- Cu2O (I41/amd): r²SCAN average volume per atom 11.6 Å3/atom [measured: Cu2O (Pn-3m): volume 12.96 Å³/atom (diffraction)]
- Ni12GaSn3 (P4/mmm): r²SCAN Sn 5s electron count per atom (filled states) 1.5, occupied Sn 5s band centre relative to EF -8.48 eV, Sn 5p electron count per atom (filled states) 2.9, occupied Sn 5p band centre relative to EF -4.54 eV
- Hf2Fe2Ir2InGa (P-4m2): LDA (remark: doubtful: it includes the strain energy of another functional's geometry) formation energy per atom -0.52 eV atom⁻¹
- SrMnSeO6 (P312): r²SCAN+U incompressibility 118 GPa